DFT results

According to harmonic phonons (r2SCAN, with PBEsol+U's Born charges), Li3FeMoO5 in P1 has a vibrational entropy at 298 K by r2SCAN of 157 J/(mol K), a lowest phonon among the waves that double the cell (negative if imaginary) by r2SCAN of 79 cm⁻¹, a highest phonon at Γ without the LO shift by r2SCAN of 713 cm⁻¹, a mean phonon frequency by r2SCAN of 380 cm⁻¹, a zero-point energy by r2SCAN of 70.6 meV per atom and a most imaginary phonon (negative, or 0 if there is none) by r2SCAN of 0 cm⁻¹.

According to r2SCAN+rVV10, harmonic, RbAuTe in #194 has a vibrational entropy at 298 K by r2SCAN of 155.4 J/(mol K), a lowest phonon among the waves that double the cell (negative if imaginary) by r2SCAN of 22 cm⁻¹, a highest phonon at Γ without the LO shift by r2SCAN of 114 cm⁻¹, a mean phonon frequency by r2SCAN of 80 cm⁻¹, a zero-point energy by r2SCAN of 14.8 meV per atom and a ratio of the lowest phonon gap's upper edge to its lower (1 if there is no gap) by r2SCAN of 1.1.

At the r2SCAN+rVV10, harmonic level, nevskite (BiSe) in P-3m1 shows a vibrational entropy at 298 K by r2SCAN of 95.2 J/(mol K), a lowest phonon among the waves that double the cell (negative if imaginary) by r2SCAN of 10 cm⁻¹, a highest phonon at Γ without the LO shift by r2SCAN of 175 cm⁻¹, a mean phonon frequency by r2SCAN of 95 cm⁻¹, a zero-point energy by r2SCAN of 17.7 meV per atom and a ratio of the lowest phonon gap's upper edge to its lower (1 if there is no gap) by r2SCAN of 1. In the lab, it shows a standard entropy of 106 J/(mol K) (powder, 298 K, EMF of concentration cells) and a highest zone-centre phonon of 156 cm⁻¹ (single crystal, Raman at room temperature).

According to r2SCAN+rVV10, harmonic, YPdSb in #216 has a vibrational entropy at 298 K by r2SCAN of 112.8 J/(mol K), a lowest phonon among the waves that double the cell (negative if imaginary) by r2SCAN of 78 cm⁻¹, a highest phonon at Γ without the LO shift by r2SCAN of 178 cm⁻¹, a mean phonon frequency by r2SCAN of 135 cm⁻¹, a zero-point energy by r2SCAN of 25.0 meV per atom and a ratio of the lowest phonon gap's upper edge to its lower (1 if there is no gap) by r2SCAN of 1.11.

At the r2SCAN+rVV10, harmonic level, GeIr2Se2S in #7 shows a vibrational entropy at 298 K by r2SCAN of 163.2 J/(mol K), a lowest phonon among the waves that double the cell (negative if imaginary) by r2SCAN of 74 cm⁻¹, a highest phonon at Γ without the LO shift by r2SCAN of 361 cm⁻¹, a mean phonon frequency by r2SCAN of 215 cm⁻¹, a zero-point energy by r2SCAN of 40.1 meV per atom and a ratio of the lowest phonon gap's upper edge to its lower (1 if there is no gap) by r2SCAN of 1.07.

At the r2SCAN, harmonic level, Li9Zn2P2F7 in Pm shows a vibrational entropy at 298 K by r2SCAN of 398 J/(mol K), a lowest phonon among the waves that double the cell (negative if imaginary) by r2SCAN of 13 cm⁻¹, a highest phonon at Γ without the LO shift by r2SCAN of 646 cm⁻¹, a mean phonon frequency by r2SCAN of 306 cm⁻¹, a zero-point energy by r2SCAN of 56.9 meV per atom and a most imaginary phonon (negative, or 0 if there is none) by r2SCAN of 0 cm⁻¹.

At the r2SCAN, harmonic level, CsRb2SiF7 in #127 shows a vibrational entropy at 298 K by r2SCAN of 336 J/(mol K), a lowest phonon among the waves that double the cell (negative if imaginary) by r2SCAN of 26 cm⁻¹, a highest phonon at Γ without the LO shift by r2SCAN of 759 cm⁻¹, a mean phonon frequency by r2SCAN of 270 cm⁻¹, a zero-point energy by r2SCAN of 50.1 meV per atom and a most imaginary phonon (negative, or 0 if there is none) by r2SCAN of 0 cm⁻¹.

At the r2SCAN, harmonic level, Co2NiBe3 in #164 shows a vibrational entropy at 298 K by r2SCAN of 100.8 J/(mol K), a lowest phonon among the waves that double the cell (negative if imaginary) by r2SCAN of 150 cm⁻¹, a highest phonon at Γ without the LO shift by r2SCAN of 534 cm⁻¹, a mean phonon frequency by r2SCAN of 369 cm⁻¹, a zero-point energy by r2SCAN of 68.7 meV per atom and a most imaginary phonon (negative, or 0 if there is none) by r2SCAN of 0 cm⁻¹.

According to r2SCAN, harmonic, WNiB2 in #51 has a vibrational entropy at 298 K by r2SCAN of 76.0 J/(mol K), a lowest phonon among the waves that double the cell (negative if imaginary) by r2SCAN of 28 cm⁻¹, a highest phonon at Γ without the LO shift by r2SCAN of 772 cm⁻¹, a mean phonon frequency by r2SCAN of 374 cm⁻¹, a zero-point energy by r2SCAN of 69.5 meV per atom and a most imaginary phonon (negative, or 0 if there is none) by r2SCAN of 0 cm⁻¹.

According to r2SCAN+rVV10, harmonic, KAuTe in P63/mmc has a vibrational entropy at 298 K by r2SCAN of 146.1 J/(mol K), a lowest phonon among the waves that double the cell (negative if imaginary) by r2SCAN of 23 cm⁻¹, a highest phonon at Γ without the LO shift by r2SCAN of 140 cm⁻¹, a mean phonon frequency by r2SCAN of 92 cm⁻¹, a zero-point energy by r2SCAN of 17.0 meV per atom and a ratio of the lowest phonon gap's upper edge to its lower (1 if there is no gap) by r2SCAN of 1.13.

At the r2SCAN+rVV10, harmonic level, elpasolite caesium lithium yttrium chloride (Cs2LiYCl6) in #225 shows a vibrational entropy at 298 K by r2SCAN of 406 J/(mol K), a lowest phonon among the waves that double the cell (negative if imaginary) by r2SCAN of 39 cm⁻¹, a highest phonon at Γ without the LO shift by r2SCAN of 290 cm⁻¹, a mean phonon frequency by r2SCAN of 136 cm⁻¹, a zero-point energy by r2SCAN of 25.3 meV per atom and a ratio of the lowest phonon gap's upper edge to its lower by r2SCAN with dispersion forces (1 if there is no gap) of 1.05.

At the r2SCAN, harmonic level, AgTaS3 in #63 shows a vibrational entropy at 298 K by r2SCAN of 155.0 J/(mol K), a lowest phonon among the waves that double the cell (negative if imaginary) by r2SCAN of 22 cm⁻¹, a highest phonon at Γ without the LO shift by r2SCAN of 388 cm⁻¹, a mean phonon frequency by r2SCAN of 215 cm⁻¹, a zero-point energy by r2SCAN of 40.0 meV per atom and a most imaginary phonon (negative, or 0 if there is none) by r2SCAN of 0 cm⁻¹.

At the r2SCAN, harmonic level, YbMgGe in Pnma shows a vibrational entropy at 298 K by r2SCAN of 111.9 J/(mol K), a lowest phonon among the waves that double the cell (negative if imaginary) by r2SCAN of 46 cm⁻¹, a highest phonon at Γ without the LO shift by r2SCAN of 265 cm⁻¹, a mean phonon frequency by r2SCAN of 147 cm⁻¹, a zero-point energy by r2SCAN of 27.3 meV per atom and a most imaginary phonon (negative, or 0 if there is none) by r2SCAN of 0 cm⁻¹.

According to r2SCAN+rVV10, harmonic, tellurium(IV) oxide (TeO2) in #19 has a vibrational entropy at 298 K by r2SCAN of 69.6 J/(mol K). As measured, TeO2 (P41212) has a standard entropy of 73.7 J/(mol K) (298 K).

At the r2SCAN, harmonic level, BaMgSi in #62 shows a vibrational entropy at 298 K by r2SCAN of 106.5 J/(mol K), a lowest phonon among the waves that double the cell (negative if imaginary) by r2SCAN of 42 cm⁻¹, a highest phonon at Γ without the LO shift by r2SCAN of 265 cm⁻¹, a mean phonon frequency by r2SCAN of 160 cm⁻¹, a zero-point energy by r2SCAN of 29.7 meV per atom and a most imaginary phonon (negative, or 0 if there is none) by r2SCAN of 0 cm⁻¹.